First-principles data

According to DFT-HSE06, D022 VNi3 (remark: without LO-TO splitting) has a highest zone-center phonon frequency of 286 cm-1.
At the SCAN level, MoCl3 (Pm-3m) (1.5 GPa) shows a volume of 26.4 Å³/atom. As measured, MoCl3 (C2/c) at ambient pressure has a volume of 22.32 Å³/atom (diffraction).